Simulation summary

Within GGA-PBEsol, HfTi2Ir2PdZnIn2 (Amm2, #38) is found to have a mean atomic volume of 16.7 Å³ per atom. B7N3P3As (Imm2, #44) ([001] axis strained uniaxially by +2.4%) was studied in PET-OMAD-S+D3(BJ) (machine-learned potential), where its strain energy equals 6.657 meV atom⁻¹ and its uniaxial stress (tension positive) equals 9.600 GPa. Within r²SCAN+U, CoTe2O5 (Pbcn, #60) is found to have a bulk-to-shear modulus ratio of 2.00, a longitudinal sound velocity of 4.54 km s⁻¹, a transverse acoustic velocity of 2.49 km s⁻¹, an average sound velocity of 2.77 km s⁻¹, a Debye temperature (Θ_D) of 337 K and a minimum lattice thermal conductivity κ_min of 0.88 W/(m K). Fe3PdN (Pm-3m) was studied in r²SCAN, where its formation energy equals -0.15 eV/atom. BSeF (P3m1, #156) was studied in r²SCAN+rVV10, where its mean Bader basin volume V_Bader of B equals 4.7 Å3, its mean Bader basin volume V_Bader of Se equals 26.0 Å3 and its mean Bader basin volume V_Bader of F equals 16.7 Å3. Within r²SCAN, RhCu2Au (P4/mmm, #123) is found to have an abs(m_spin) on Rh (SOC) of 0.59 Bohr magnetons. C15H15NO4S (P-1, #2) was studied in r²SCAN+rVV10, where its mean Bader basin volume V_Bader of C equals 10.4 Å3, its mean Bader basin volume V_Bader of H equals 6.2 Å3, its mean Bader basin volume V_Bader of O equals 16.7 Å3, its mean Bader basin volume V_Bader of N equals 13.3 Å3 and its mean Bader basin volume V_Bader of S equals 5.6 Å3. SrY2Se4 (Fd-3m, #227) was studied in PET-OMAD-S (machine-learned potential), where its mean atomic volume equals 31.3 Å³ per atom. Within r²SCAN+SOC, GaCoF6 (R-3, #148) ([0001] axis strained uniaxially by -1.5%) is found to have a net magnetization of 0.50 Bohr magnetons per atom. Ca2CrNbO6 (P21/c, #14) was studied in r²SCAN+U and HSE06, where its ε_s equals 22.2. Ag substituting for Ni (next to 4 Ni and 8 Pt) in NiPt (C2/m) (1 in 16) was studied in HISS (remark: doubtful: the cells may be in different spin or electronic states, so their differences needn't come from the stated change), where its DOS within ~0.4 eV of E_F equals 0.317 states/eV per atom, its spin polarisation in the vicinity of the Fermi level equals -22.47 %, its total spin magnetic moment of the cell equals 19.05 Bohr magnetons and its largest local spin magnetic moment μ_spin equals 1.433 Bohr magnetons. Within r²SCAN+rVV10 shifted to the HSE06 gap, Ba2CuAgAs2 (P-6m2, #187) is found to have a refractive index for 589 nm light polarised normal to the c axis of 4.42 and an index of refraction along c at a wavelength of 589 nm of 3.57. Ta3Nb4Mn (P4/mmm, #123) was studied in r²SCAN, where its orbital-resolved DOS at E_F for Ta 5d (eV⁻¹ per Ta atom) equals 0.95, its orbital-resolved DOS at E_F for Nb 4d (eV⁻¹ per Nb atom) equals 1.03 and its orbital-resolved DOS at E_F for Mn 3d (eV⁻¹ per Mn atom) equals 1.02. Within B3LYP, tetragonal zirconium trialuminide is found to have a formation energy of -0.56 eV/atom. In experiments on ZrAl3 (I4/mmm), the formation enthalpy is -206.4 kJ/mol, or -0.5348 eV/atom (D023 tetragonal (tI16), 298 K, solution calorimetry in liquid Al). amorphous Ta0.41Hf0.33Ge0.26O2.205 was studied in r²SCAN+rVV10 (remark: a learned potential made the glass), where its c_v (harmonic, 100 K) equals 0.135 J g⁻¹ K⁻¹, its c_v (harmonic, 150 K) equals 0.198 J g⁻¹ K⁻¹, its c_v (harmonic, 200 K) equals 0.247 J g⁻¹ K⁻¹, its c_v (harmonic, 250 K) equals 0.284 J g⁻¹ K⁻¹, its c_v (harmonic, 300 K) equals 0.313 J g⁻¹ K⁻¹ and its c_v (harmonic, 400 K) equals 0.351 J g⁻¹ K⁻¹. 193Ir Mössbauer spectroscopy of IrBrCl6 (C2/c, #15) was studied in r²SCAN+rVV10, where its Ir Mössbauer isomer shift with respect to iridium metal equals -0.42 mm/s. La6RuIrPt2 (R3) was studied in r²SCAN, where its total DOS at the Fermi energy calculated with SOC equals 0.68 per eV per atom and its spin-orbit-corrected cohesive energy E_coh equals 5.32 eV/atom. Within r²SCAN with HSE06 band edges, a nickel-for-zinc substitution in columbite-type zinc metavanadate is found to have a number of unpaired electrons per defect of charge +2 of 0.00, a number of unpaired electrons per defect of charge +1 of 1, a number of unpaired electrons per defect of charge 0 of 2 and a number of unpaired electrons per defect of charge -1 of 1. BiMgO3 (Pnma) was studied in r²SCAN + SOC (remark: The undoped crystal's own electrons and holes change the coefficient by 10 μV/K or more up to 10²¹ per cm³ at 300 K, up to 10²¹ at 600 K and up to 10²¹ at 900 K, and the second set's often at heavier doping and lower temperature too. Those values hang on the overlap, and on giving electrons and holes the same relaxation time. r2SCAN can close a real gap. HSE06 gives these bands no gap), where its ratio of electrical conductivity to relaxation time at room temperature without doping equals 38 ×10¹⁸ per Ω m s, its ratio of electrical conductivity to relaxation time at 600 K without doping equals 49 ×10¹⁸ per Ω m s and its ratio of electrical conductivity to relaxation time at 900 K without doping equals 54 ×10¹⁸ per Ω m s. Within HSE, a fluorine-for-tellurium substitution in Ba6Te3SeS2 (C2/m, #12) (4g (0, 0.34, 0)) is found to have a donor level (+/0) above E_v of 2.31 eV and a donor ionization energy (+/0) of 0.04 eV. Within r²SCAN+U, manganese metagermanate (Pbca, #61) is found to have a shear modulus of 46 GPa and a modulus of elasticity in tension of 119 GPa. Within r²SCAN with HSE06 band edges, Zn on Cd's site in CdZn4S5 (P3m1) (site 1a at 0 0 0, in the growth that favours it most) (remark: Its formation energy is below zero at every Fermi level, so either the crystal takes up this defect in bulk, or a competing phase that would limit it isn't listed) is found to have a formation energy in the +1 charge state with the Fermi level at the valence band maximum of 0.01 eV and a formation energy in the 0 charge state with the Fermi level at the valence band maximum of -0.25 eV. Mobile electrons in LaV3O9 (P21/m, #11) was studied in r²SCAN + SOC, where its thermoelectric power (TEP) at 600 K with doping of 1e+18 per cubic centimetre equals -773 uV/K, its thermoelectric power (TEP) at 600 K with doping of 1e+19 per cubic centimetre equals -575 uV/K, its thermoelectric power (TEP) at 600 K with doping of 1e+20 per cubic centimetre equals -377 uV/K and its thermoelectric power (TEP) at 600 K with doping of 1e+21 per cubic centimetre equals -181 uV/K. Sc2Ir2Ga3Al (Cm, #8) was studied in r²SCAN, where its shortest Ir–Al bond length equals 2.50 Å, its shortest Ir–Ga bond length equals 2.53 Å and its shortest Sc–Ir bond length equals 2.71 Å. A cadmium-for-silver substitution in silver fluorophosphate (C2/c, #15) (4a position (0, 0, 0), optimal growth conditions for forming this defect) was studied in r²SCAN with HSE06 band edges (remark: further charges may be stable), where its formation energy in the 0 charge state with the Fermi level at the valence band maximum equals 1.95 eV. Cu2HgSiTe4 (Pmn21, #31) was studied in HSE, where its theoretical E_g^dir equals 0.93 eV. KRh2O4 (Pm, #6) was studied in r²SCAN, where its K 3p electron count per atom (filled states) equals 6.0, its centroid of the occupied K 3p PDOS (E_F = 0) equals -13.49 eV, its Rh 4d electron count per atom (filled states) equals 7.2, its centroid of the occupied Rh 4d PDOS (E_F = 0) equals -2.69 eV, its O 2p electron count per atom (filled states) equals 4.9 and its centroid of the occupied O 2p PDOS (E_F = 0) equals -4.17 eV. amorphous Si–N (67 at.% Si and 33 at.% N, mass density 2.591 g cm⁻³) was studied in r²SCAN+rVV10 (remark: a learned potential made the glass), where its modulus of elasticity in tension equals 166.564 GPa, its average atomic coordination equals 3.650, its average nearest-neighbor bond length equals 2.035 Å, its E_form equals -0.461 eV/atom and its pressure (−Tr(σ)/3) equals -2.045 GPa. Ag4TeO5 (C2/c, #15) was studied in r²SCAN + SOC, where its r2SCAN band gap with spin-orbit coupling equals 0.24 eV. NdAgAs2 (Pnma, #62) was studied in r²SCAN, where its centroid of the occupied As 4p PDOS (E_F = 0) equals -2.76 eV. TlNiRuCl6 (P312, #149) was studied in r²SCAN+U+rVV10 shifted to the HSE06 gap, where its n_∞ equals 2.02, its high-frequency dielectric constant ε_∞ equals 4.07, its refractive index n (λ = 589 nm) equals 2.30, its birefringence Δn at long wavelengths equals 0.054, its Δn at 589 nm equals 0.170 and its energy at which direct absorption first reaches 1 per micrometre equals 2.06 eV. A fluorine-for-oxygen substitution in NdIO5 (C2/c, #15) was studied in derived from HSE06, and from the study of a defect (r²SCAN, against HSE06's band edges), where its ionised-donor formation energy ΔE_f at the CB minimum equals 2.23 eV.